First-principles data

formula	space group	case	lab value	theory	result
MoAl	P4/nmm, no. 129	-	-	PBEsol+DMFT	linear specific heat coefficient γ 2.392 mJ/(mol K²)
Rh	Fm-3m	-	linear thermal expansion coefficient 8 10⁻⁶/K (at STP), Grüneisen parameter 2.26, heat capacity 25.4 J/(mol K) (293 to 373 K), standard entropy 7.53 cal/(mol K) (fcc)	PET-OMAD-S (machine-learned potential)	mean linear expansion coefficient α at 300 K 8.358 ppm/K; mean Gruneisen parameter ⟨γ⟩ (300 K) 2.391; isobaric heat capacity at 300 K 23.82 J/(mol K); absolute entropy at 298.15 K 29.75 J/(mol K)
Mg2PtRhCu4	I4/mmm	-	-	PBEsol+DMFT	linear specific heat coefficient γ 5.384 mJ/(mol K²)
TbTe	Fm-3m, no. 225	element: Te	standard entropy 109.9 J/(mol K) (powder, 298 K, EMF of concentration cells)	r²SCAN+rVV10, harmonic	ratio of the frequencies just above and just below the lowest phonon gap in r2SCAN (1 for a gapless spectrum) 1.43; vibrational zero-point energy at the r²SCAN level 18.4 meV atom⁻¹; r2SCAN vibrational entropy at 298 K 95.6 J/(mol K); Te phonon band center from r2SCAN 119 cm^-1; mean force constant of Te (r2SCAN) 120 N/m
Li4Zn2F9	P-3c1	-	-	r2SCAN	hull distance 29 meV atom⁻¹; atomization energy per atom 3.85 eV/atom; electronic DOS g(EF) 0.57 per eV per atom; bare Sommerfeld coefficient 20.1 mJ/(mol K²); density ρ 3.71 g/cm³
CsLuS2	P63/mmc, no. 194	-	-	r²SCAN+rVV10	constant-volume heat capacity at 50 K 36.0 J/(mol K); constant-volume heat capacity at 100 K 65.6 J/(mol K); constant-volume heat capacity at 200 K 88.0 J/(mol K); constant-volume heat capacity at 298 K 94.0 J/(mol K); constant-volume heat capacity at 600 K 98.4 J/(mol K); constant-volume heat capacity at 1000 K 99.2 J/(mol K)
La3AuGeSe7	P63, no. 173	-	-	r²SCAN+rVV10	constant-volume heat capacity at 50 K 125 J/(mol K); constant-volume heat capacity at 100 K 221 J/(mol K); constant-volume heat capacity at 200 K 275 J/(mol K); constant-volume heat capacity at 298 K 288 J/(mol K); constant-volume heat capacity at 600 K 296 J/(mol K); constant-volume heat capacity at 1000 K 299 J/(mol K)
Co5Zn2GeB2	P4/mbm, no. 127	-	-	r2SCAN	hull distance 53 meV atom⁻¹; atomization energy per atom 4.39 eV/atom; electronic DOS g(EF) 0.21 per eV per atom; bare Sommerfeld coefficient 5.0 mJ/(mol K²); density ρ 8.54 g/cm³